Within r²SCAN, Y6Ru4AgAu in I4/mmm is found to have a volume of 21 Å^3/atom.
rhombohedral BaTiO3 (ε_[1-100] = -0.8%, uniaxial) was studied in GGA-PBEsol, where its min. optical phonon freq. at Γ (imag. as negative) equals 112.4 cm⁻¹, its average lattice thermal conductivity at 300 K equals 5.756 W/(m K), its lattice thermal conductivity perpendicular to the c axis at 300 K equals 6.038 W/(m K), its lattice contribution to the c-axis thermal conductivity at 300 K equals 5.192 W/(m K) and its average lattice thermal conductivity of the isotopically pure crystal at 300 K equals 5.777 W/(m K). As measured, unstrained BaTiO3 (P4mm) has a thermal conductivity of 3 W/(m K) (ceramic), a thermal conductivity of 4.2 W/(m K) (single crystal, in the basal plane, 295 K, scanning thermal microscopy) and a thermal conductivity of 2.6 W/(m K) (single crystal, along c, 295 K, frequency-domain thermoreflectance).
V_N⁰ in C3N in Cmmm (32-atom simulation cell) was studied in HLE16 (remark: doubtful: differences from other cells or methods may come from unequal k-meshes, smearings or other settings), where its largest local magnetic moment (spin contribution) equals 2.124 Bohr magnetons.
Within r²SCAN, Zr2Pd2Al in C2/c is found to have a magnitude of the Pd quadrupole coupling constant of 131 MHz, a highest nuclear quadrupole resonance frequency of palladium of 37.4 MHz, a main component Vzz of the EFG tensor at Al of -0.79 ×10²¹ V/m², an asymmetry parameter η of the Al EFG tensor of 0.33, a magnitude of the Al quadrupole coupling constant of 2.79 MHz and a highest nuclear quadrupole resonance frequency of aluminum of 0.821 MHz.
Within r2SCAN shifted to the HSE06 gap, Sr2CuO2(CO3) in I4/m is found to have a refractive index for 589 nm light polarised normal to the c axis of 2.17 and an index of refraction for c-polarized light (589 nm) of 1.78.
Within HSE06, Mn2AsPO7 in Cm is found to have a calculated VBM–CBM gap of 4.3 eV.
Within r2SCAN+rVV10 with HSE06 band edges, V_H in C19H9F6O3P in R-3c (18e (0.41, 0, 0.25), μi from equilibrium with the host's decomposition phases) (remark: further charges may be stable) is found to have a formation energy in the 0 charge state with the Fermi level at the valence band maximum of 2.36 eV.
Within r²SCAN, Al_Ta in rock-salt TaC in Fm-3m (doped with 6.25% aluminum) is found to have a lattice parameter a of 4.451 Å, a mean dopant–neighbour distance over the 6 closest atoms of 2.177 Å and a change in average atomic volume of -0.781 %.
monoclinic NdS2(100) grown on orthorhombic Ag2SeO4(011) was studied in r2SCAN+rVV10 with HSE06 band edges (remark: 4f levels left out), where its valence band lineup (film measured from the substrate) equals 1.53 eV and its conduction band lineup (film measured from the substrate) equals 0.513 eV.
Y2Rh12As7 in P-3 was studied in r²SCAN, where its per-atom electron population of the occupied As(4p) states equals 3.4 and its As 4p-band center vs. EF (occupied states) equals -5.20 eV.
S vacancy in Cu2Al2SeS3 in C2 (site 4c at 0.25 0.27 0.74) was studied in r2SCAN with HSE06 band edges (remark: further charges may be stable), where its (2+/0) level relative to the valence band maximum equals 0.52 eV, its (2+/0) level's depth below the conduction band minimum equals 2.33 eV, its (0/-) level relative to the valence band maximum equals 2.08 eV and its (0/-) level's depth below the conduction band minimum equals 0.77 eV.
MnGeF6 in P21/c was studied in r2SCAN+U, where its bulk-to-shear modulus ratio equals 0.98, its longitudinal wave speed cL equals 3.94 km s⁻¹, its transverse sound velocity equals 2.59 km s⁻¹, its average sound speed v_avg equals 2.84 km s⁻¹, its Debye temperature TD equals 358 K and its amorphous limit of the lattice thermal conductivity equals 0.91 W/(m K).
Zr2O(AsO4)2 in C2/m was studied in r²SCAN, where its average Zr Bader charge equals 2.76 e, its average As Bader charge equals 2.92 e and its average O Bader charge equals -1.26 e.
Within r2SCAN+rVV10, NaAm5Se8 in I-4 is found to have an average Na Bader charge of 0.86 e, an average Am Bader charge of 1.59 e and an average Se Bader charge of -1.10 e.
NpFeC2 in Amm2 was studied in r²SCAN, where its distance between nearest carbon atoms equals 1.42 Å, its dNN(Fe–C) equals 1.94 Å and its dNN(Np–C) equals 2.62 Å.
Mg2Cu (112) in Fddd was studied in r²SCAN, where its electron work function equals 3.8 eV.